Computed values

Task: estimate the r²SCAN result for YNi4Si in Cmmm, no. 65.
Answer: hull distance 0.0 meV atom⁻¹, atomisation energy per atom 5.15 eV atom⁻¹, density of states at the Fermi level 0.59 per eV per atom, bare electronic specific heat coefficient γ 8.34 mJ/(mol K²) and crystallographic density Dx 7.32 g/cm^3

Q: What does r2SCAN+rVV10 give for AgCuHgGeSe4 in I-4, no. 82?
A: The vibrational entropy at 50 K is 72.0 J/(mol K), the vibrational entropy at 100 K is 152.8 J/(mol K), the vibrational entropy at 200 K is 267.2 J/(mol K), the vibrational entropy at 298 K is 341.6 J/(mol K), the vibrational entropy at 600 K is 478.4 J/(mol K) and the vibrational entropy at 1000 K is 579.2 J/(mol K).

Q: What does r²SCAN give for ordered Ba0.5Sr0.5Ga in Amm2, no. 38?
A: The hull distance is 45 meV atom⁻¹, the atomisation energy per atom is 2.83 eV atom⁻¹, the density of states at the Fermi level is 0.94 per eV per atom, the bare electronic specific heat coefficient γ is 4.44 mJ/(mol K²) and the crystallographic density Dx is 4.49 g/cm^3.

Task: estimate the r²SCAN result for YbPtSn in P-62m, no. 189.
Answer: hull distance 15 meV atom⁻¹, atomisation energy per atom 4.71 eV atom⁻¹, density of states at the Fermi level 1.10 per eV per atom, bare electronic specific heat coefficient γ 7.77 mJ/(mol K²), crystallographic density Dx 12.52 g/cm^3 and ΔHf (incl. SOC) -1.060 eV atom⁻¹

Q: What does r²SCAN give for CaCu5-type SrPt5?
A: The vibrational entropy at 50 K is 39.0 J/(mol K), the vibrational entropy at 100 K is 104.4 J/(mol K), the vibrational entropy at 200 K is 195.0 J/(mol K), the vibrational entropy at 298 K is 252.0 J/(mol K), the vibrational entropy at 600 K is 355.2 J/(mol K) and the vibrational entropy at 1000 K is 431.4 J/(mol K).

Q: What does r²SCAN give for BaCaSi in Pnma, no. 62?
A: The heat capacity at 50 K and constant volume is 29.4 J/(mol K), the heat capacity at 100 K and constant volume is 53.7 J/(mol K), the heat capacity at 200 K and constant volume is 68.1 J/(mol K), the heat capacity at 298 K and constant volume is 71.7 J/(mol K), the heat capacity at 600 K and constant volume is 74.1 J/(mol K) and the heat capacity at 1000 K and constant volume is 74.4 J/(mol K).

Q: What does r²SCAN give for Ca3Ni6PtB2 in R-3m, no. 166?
A: The hull distance is 0.0 meV atom⁻¹, the atomisation energy per atom is 4.83 eV atom⁻¹, the density of states at the Fermi level is 0.18 per eV per atom, the bare electronic specific heat coefficient γ is 5.2 mJ/(mol K²), the crystallographic density Dx is 7.01 g/cm^3 and the ΔHf (incl. SOC) is -0.473 eV atom⁻¹.

Q: What does PET-OMAD-S (machine-learned potential) give for AlB2-type yttrium diboride (YB2) in P6/mmm, no. 191?
A: The αV/3 (300 K) is 7.409 ×10⁻⁶ K⁻¹, the average Grüneisen parameter at 300 K is 1.351, the heat capacity at constant pressure (300 K) is 54.57 J/(mol K) and the entropy at 298.15 K is 45.84 J/(mol K).
Measurements on it find a linear thermal expansion coefficient of 9.4 10⁻⁶/K (AlB2 type, along a, 293 to 873 K).

Task: estimate the PBEsol+DMFT result for a (110) slab of Co4Zn in I4/m, no. 87 (t_film = 3.9 Å).
Answer: electronic heat capacity coefficient 236.00 mJ/(mol K²)

Q: What does r2SCAN, quasi-harmonic to first order, at constant pressure, with the electrons' part, if any give for Magnéli phase V5O9?
A: The r2SCAN isobaric heat capacity at 300 K is 276 J/(mol K).

Task: estimate the PBEsol+DMFT result for Ti2Co in I4/mmm, no. 139 (+2.4% uniaxial deformation along [110], cell otherwise fixed).
Answer: electronic heat capacity coefficient 9.651 mJ/(mol K²)
Experiment gives Ti2Co (Fd-3m) a Sommerfeld coefficient of 5.85 mJ/(mol K²) (by heat capacity, on a single crystal).

Q: What does r2SCAN+rVV10 give for ZnC2S2O6F6 (zinc triflate) in R-3, no. 148?
A: The vibrational entropy at 50 K is 46 J/(mol K), the vibrational entropy at 100 K is 117 J/(mol K), the vibrational entropy at 200 K is 236 J/(mol K), the vibrational entropy at 298 K is 333 J/(mol K), the vibrational entropy at 600 K is 554 J/(mol K) and the vibrational entropy at 1000 K is 746 J/(mol K).

Q: What does r²SCAN give for MgV2Ni9 in P4/mmm, no. 123?
A: The hull distance is 9 meV atom⁻¹, the atomisation energy per atom is 4.59 eV atom⁻¹, the density of states at the Fermi level is 0.24 per eV per atom, the bare electronic specific heat coefficient γ is 6.8 mJ/(mol K²) and the crystallographic density Dx is 8.16 g/cm^3.

Q: What does r²SCAN give for Ta3Mo2Ir in Cmmm?
A: The hull distance is 0.0 meV atom⁻¹, the atomisation energy per atom is 7.46 eV atom⁻¹, the density of states at the Fermi level is 0.36 per eV per atom, the bare electronic specific heat coefficient γ is 5.10 mJ/(mol K²), the crystallographic density Dx is 15.63 g/cm^3 and the ΔHf (incl. SOC) is -0.430 eV atom⁻¹.

Task: estimate the PBEsol+DMFT result for RuCo5Cu2 in Immm (+4.5% shear strain between [001] and [100]).
Answer: electronic heat capacity coefficient 134.32 mJ/(mol K²)

Q: What does r²SCAN give for SrAg2Al2 in P4/nmm, no. 129?
A: The hull distance is 46 meV atom⁻¹, the atomisation energy per atom is 3.20 eV atom⁻¹, the density of states at the Fermi level is 0.46 per eV per atom, the bare electronic specific heat coefficient γ is 5.35 mJ/(mol K²) and the crystallographic density Dx is 5.40 g/cm^3.